The element lithium has an electron affinity of 0.62 eV. The electron affinity of helium is not positive, as its atom forms no stable anion. The electron affinity of neon is not positive, as its atom forms no stable anion. Silicon has an electron affinity of 1.39 eV.